Simulation summary

According to PET-OMAD-S (machine-learned potential), Ca₄Zn in I4/m has a mean atomic volume of 33.6 Å³/atom.
According to r²SCAN, In₃₂Te₁₅S₃₁Cl₂ in Cm has a mean atomic volume of 32.3 Å³/atom.
At the LDA level, TiS in P6̄m2 (at 16 gigapascals) shows a mean atomic volume of 12.9 Å³/atom. Experimentally, TiS (R-3m) at ambient pressure has a volume of 14.86 Å³/atom (diffraction).
According to r2SCAN-L, body-centered tetragonal In has a mean atomic volume of 27.6 Å³/atom. Measurements on it find a volume of 25.49 Å³/atom (diffraction).
At the r²SCAN level, PtCuAu₃ in C2/c shows a mean atomic volume of 16.0 Å³/atom.
According to r2SCAN+rVV10, ordered In₀.₂Ga₀.₈Sb in I4̄ has a mean atomic volume of 29.6 Å³/atom.
At the r²SCAN level, Ca2Ir2InSn3 in Cm shows a mean atomic volume of 22.3 Å³/atom.
At the r2SCAN+rVV10 level, Li₂YScTe₄ in P2/m shows a mean atomic volume of 27.1 Å³/atom.
According to PBEsol, Sn2Ge7Si3 in P3m1 has a mean atomic volume of 23.9 Å³/atom.
According to HSE06+D3, In₂SiTe in I4̄2d has a mean atomic volume of 30.5 Å³/atom.
At the HSE06 level, ZnTiN₂ in P3m1 shows a mean atomic volume of 10.5 Å³/atom.
At the PBEsol level, Mg2GeO4 in Fd-3m (-3% uniaxial strain along [001]) shows a mean atomic volume of 9.9 Å³/atom. In the lab, unstrained Mg2GeO4 (Fd-3m) shows a volume of 10.01 Å³/atom (diffraction).
At the r2SCAN+rVV10 level, BaMnBiF in P4/nmm shows a mean atomic volume of 25.1 Å³/atom.
According to vdW-DF-cx, monoclinic TlGaSe₂ (remark: it relaxed far from the starting structure) has a mean atomic volume of 27.3 Å³/atom. Experimentally, it has a volume of 28.00 Å³/atom (diffraction).
According to r²SCAN, LuAsO4 in I41/a has a mean atomic volume of 11.2 Å³/atom. In experiments on LuAsO4 (I41/amd), the volume is 12.53 Å³/atom (diffraction).
According to PBEsol, AgSnBi in F-43m has a mean atomic volume of 26.5 Å³/atom.
According to PBEsol, SnHg₂TeSSe in P2₁ has a mean atomic volume of 30.1 Å³/atom.
According to r2SCAN+rVV10, ordered AuSbTe₀.₅Se₀.₅ in Cc has a mean atomic volume of 26.0 Å³/atom.
At the r²SCAN level, ordered TiGe₀.₂₅Si₁.₇₅ in I2₁2₁2₁ shows a mean atomic volume of 14.2 Å³/atom.
At the PET-OMat-S (machine-learned potential) level, HfB in Cmcm shows a mean atomic volume of 13.0 Å³/atom.
At the r²SCAN level, LaAuGa₃ in I4mm shows a mean atomic volume of 20.5 Å³/atom.
According to r²SCAN, RbScCr2O8 in P-3m1 has a mean atomic volume of 17.1 Å³/atom.
At the r2SCAN+rVV10 level, RaHBr in P4/nmm shows a mean atomic volume of 27.1 Å³/atom.
At the r²SCAN level, GaB₂P₃ in P3m1 (biaxial ε_∥ = -0.8%, (0001) plane) shows a mean atomic volume of 14.1 Å³/atom.